When PbTiO3 (P4mm) is measured, the volume is 12.66 Å³/atom (90 K, diffraction).
Task: estimate the BLYP+U result for cubic lead titanate (Pmmm prior to relaxation).
Answer: volume per atom 13.1 Å3/atom

Task: estimate the r2SCAN+rVV10 result for RbAuSnPo3 (P4cc, no. 103).
Answer: volume per atom 37.5 Å3/atom

Q: What does HSE06+D3 give for Cs2AgScCl6 (Fm-3m, no. 225)?
A: The volume per atom is 27.8 Å3/atom.

Task: estimate the r2SCAN meta-GGA result for CaNbO3 (Imma, no. 74).
Answer: volume per atom 12.3 Å3/atom

Measurements on Cd2SnO4 (Pbam) find a volume of 12.51 Å³/atom (diffraction).
Task: estimate the DFT (PBEsol) result for Cd2SnO4 (Pbam).
Answer: volume per atom 12.6 Å3/atom

Experiment gives Pt (Fm-3m) a volume of 15.08 Å³/atom (diffraction).
Q: What does DFT (PBE) give for fcc platinum?
A: The volume per atom is 15.6 Å3/atom.

Task: estimate the r2SCAN meta-GGA result for ZnW3N6 (P63/mmc, no. 194).
Answer: volume per atom 9.6 Å3/atom

Q: What does DFT (PBE) give for HfTa2Mo2Re (P4/mmm, no. 123)?
A: The volume per atom is 17.1 Å3/atom.

Q: What does DFT-LDA give for CaZnSi2 (Cmcm, no. 63)?
A: The volume per atom is 17.8 Å3/atom.

Task: estimate the r2SCAN+rVV10 result for K2AsO2(N3) (Ama2, no. 40).
Answer: volume per atom 16.9 Å3/atom

Task: estimate the DFT-LDA result for ZrPd2 (I4/mmm, no. 139).
Answer: volume per atom 16.3 Å3/atom

Task: estimate the r2SCAN+rVV10 result for ZnAl2SiP4 (Pmc21, no. 26).
Answer: volume per atom 19.6 Å3/atom

Task: estimate the r2SCAN meta-GGA result for TiGeO4 (Cmcm, no. 63).
Answer: volume per atom 11.6 Å3/atom

Q: What does revTPSS give for ZnAgSb (F-43m, no. 216)?
A: The volume per atom is 21.1 Å3/atom.

Task: estimate the DFT (PBEsol) result for zinc-blende beryllium telluride (at 6 GPa).
Answer: volume per atom 20.3 Å3/atom

In the lab, Si (Fd-3m) shows a volume of 20.02 Å³/atom (298 K, diffraction).
Task: estimate the SCC-DFTB (tight binding) result for hexagonal diamond silicon (P63/mmc, no. 194).
Answer: volume per atom 20.4 Å3/atom

Q: What does r2SCAN meta-GGA give for TaVN2 (P-6m2)?
A: The volume per atom is 9.7 Å3/atom.

Q: What does DFT (PBEsol) give for Sc2InN3 (I4/mmm) (-1.2% uniaxial strain along [001])?
A: The volume per atom is 11.6 Å3/atom.

As measured, unstrained Ga (Cmce) has a volume of 19.47 Å³/atom (diffraction).
Q: What does revPBE+D3(BJ) give for gallium-I ([100] axis strained uniaxially by +1%)?
A: The volume per atom is 19.4 Å3/atom.

As measured, AlAs (F-43m) has a volume of 22.67 Å³/atom (diffraction).
Task: estimate the GFN1-xTB (tight binding) result for zinc-blende aluminum arsenide (F-43m, no. 216).
Answer: volume per atom 21.7 Å3/atom

Task: estimate the rigid-ion Morse (force field) result for ordered Mg0.75Zn0.25O (I4/mmm, no. 139) (+3.6% biaxial strain parallel to (001)).
Answer: volume per atom 9.9 Å3/atom

As measured, Ag (Fm-3m) has a volume of 16.87 Å³/atom (diffraction).
Task: estimate the r2SCAN meta-GGA result for 3C-silver.
Answer: volume per atom 17.3 Å3/atom

Q: What does r2SCAN meta-GGA give for Hf2Zr2Al3 (P6/mmm, no. 191) (non-spin-polarized)?
A: The volume per atom is 19.3 Å3/atom.

Measurements on unstrained ZnS (F-43m) find a volume of 19.84 Å³/atom (diffraction).
Q: What does r2SCAN+D3(BJ) give for zinc-blende ZnS (F-43m, no. 216) (+2.4% biaxial strain parallel to (001))?
A: The volume per atom is 19.6 Å3/atom.